Simulation summary

## LaCuSn [P6<sub>3</sub>/mmc, no. 194]
r²SCAN+SOC results
remark: The undoped crystal's own electrons and holes change the coefficient by 10 μV/K or more up to 10²⁰ per cm³ at 300 K, up to 10²¹ at 600 K and up to 10²¹ at 900 K, and the second set's often at heavier doping and lower temperature too. Those values, of which some even have their sign reversed, hang on the overlap, and on giving electrons and holes the same relaxation time. r2SCAN can close a real gap. HSE06 gives these bands no gap
undoped Seebeck coefficient (a, 300 K): -15 μV/K
undoped Seebeck coefficient (a, 600 K): -24 μV/K
undoped Seebeck coefficient (a, 900 K): -25 μV/K
undoped Seebeck coefficient (c, 300 K): 10 μV/K
undoped Seebeck coefficient (c, 900 K): -16 μV/K

## Tl<sub>3</sub>OBr [P6<sub>3</sub>/mmc, no. 194]
r²SCAN+rVV10 results
energy above hull: 10 meV/atom
cohesive energy: 3.06 eV/atom
density: 8.88 g/cm³
formation energy with spin-orbit coupling: -0.698 eV/atom

## NiAuGe2 [P-3m1]
r²SCAN results
electrons per atom (filled shells, Ge 4p): 2.8
band centre from the Fermi level (filled shells, Ge 4p): -3.84 eV

## Ta<sub>2</sub>RuPdSn<sub>2</sub> [I-42d, no. 122]
r²SCAN results
field gradient Vzz (Ta): -9.25 ×10²¹ V/m²
field gradient's asymmetry (Ta): 0.82
quadrupole coupling size (Ta): 709 MHz
highest NQR line (Ta): 141 MHz
field gradient Vzz (Ru): 1.15 ×10²¹ V/m²
field gradient's asymmetry (Ru): 0.00

## CuZn3Se4 [P-43m]
HSE06 results
calculated band gap: 0.00 eV

## Mo<sub>4</sub>Cr<sub>3</sub>WMn<sub>4</sub>Si<sub>4</sub> [P-43m, no. 215]
GGA-PBEsol results
energy of formation: -0.17 eV/atom

## PtPb<sub>2</sub> [Fm-3m, no. 225], constrained to the PtIn<sub>2</sub> lattice
r²SCAN results
density of states within about 0.2 eV of the Fermi level: 0.365 states/eV per atom
mean Fermi velocity: 9.997 10⁵ m/s

## Ir2AuSi4 [R-3m]
r²SCAN results
remark: elastically unstable
elastic constant (C11): 180 GPa
elastic constant (C12): 150 GPa
elastic constant (C13): 89.6 GPa
elastic constant (C33): 389 GPa
elastic constant (C44): -2.1 GPa
elastic constant (C14): -3.3 GPa

## Dy3S4 [I-43d]
r²SCAN results
mean Bader charge (Dy): 1.85 e
mean Bader charge (S): -1.39 e

## Ce<sub>2</sub>ThO<sub>6</sub> [I4/mmm, no. 139]
r²SCAN+SOC results
valence spin splitting: 0.00 meV
valence spin splitting coefficient α: 0.00 eV Å
conduction spin splitting: 0.00 meV
conduction spin splitting coefficient α: 0.00 eV Å

## LiCl (001)/Al<sub>3</sub>Sc (111) interface
r²SCAN+rVV10 results
remark: this method failed a lab check: a work of adhesion's change between two substrates
work of separation: 0.27 J/m²
work of adhesion (at most twice the metal's surface energy): 0.27 J/m²
contact angle: 145 degrees

## Zr<sub>2</sub>ZnAs [P4/nmm, no. 129]
r²SCAN results
remark: the magnetic order is undecided
net moment: 0.06 μB/atom

## Fe7Co [P4/mmm], (101) surface, ending in half a plane of Fe over 2 Fe and FeCo
r²SCAN results
outer atoms move out from slab middle (Fe): -0.20 Å

## Sc2Ti2CBi2 [I4/mmm]
r²SCAN results
log moment slope with log volume: 4.59
hydrostatic bulk modulus: 75.3 GPa

## YAP (YAlO<sub>3</sub>), substitutional phosphorus impurity at the oxygen site (4-fold site), 4.17% P substitution
r²SCAN results
lattice constant a: 5.345 Å
lattice constant b: 7.610 Å
lattice constant c: 5.228 Å
mean distance from the doped site to its 2 nearest neighbours: 2.215 Å
change in volume per atom: 4.458 %

## Li4ZnSi [P6/mmm]
r²SCAN results
net moment: 0.00 μB/atom

## Hf<sub>2</sub>Se<sub>3</sub>Te [P3m1, no. 156], neutral vacant hafnium site (site 3 of 4), 36-atom simulation cell
HSE06+D3(BJ) results
density of states within about 0.4 eV of the Fermi level: 0.068 states/eV per atom

## Ca2Hf3S8 [C2/m]
r²SCAN results
electron density of states mass: 1.2 m_e
effective density of conduction states at 300 K: 3.5e+19 per cm³
distance to the next conduction band: 0.10 eV
hole mass: 1.2 m_e
hole density of states mass: 3.8 m_e
effective density of valence states at 300 K: 1.9e+20 per cm³

## Y<sub>2</sub>Au<sub>3</sub>Ga [Pmm2, no. 25]
r²SCAN results
shear modulus: 33.3 GPa
Young's modulus: 89.8 GPa
Poisson ratio: 0.35
density: 10.9 g/cm³
hydrostatic bulk modulus: 91.2 GPa
universal anisotropy index: 0.53

## Mn<sub>2</sub>P<sub>2</sub>O<sub>7</sub> [P2<sub>1</sub>/c, no. 14]
r²SCAN results
volume: 11.3 Å³/atom
measured: Mn2P2O7 (C2/m): volume = 11.45 Å³/atom (diffraction)

## Sn<sub>2</sub>TeS<sub>2</sub> [C2/m, no. 12]
r²SCAN+rVV10 results
volume: 26.1 Å³/atom

## Bi<sub>3</sub>Te<sub>2</sub>Se [P-3m1, no. 164]
r²SCAN+rVV10 results
calculated band gap: 0.00 eV

## CaCl2-type PtO<sub>2</sub>, substitutional fluorine impurity at the oxygen site, reservoirs: phases into which the host would decompose
r²SCAN with HSE06 band edges results
remark: further charges may be stable
formation energy with Fermi level in mid gap: 0.77 eV

## CaCu5-type LaNi<sub>5</sub> [P6/mmm, no. 191]
r²SCAN results
states at the Fermi level per eV per atom of its element (La 5d): 0.24
states at the Fermi level per eV per atom of its element (La 4f): 0.044
states at the Fermi level per eV per atom of its element (Ni 3d): 0.67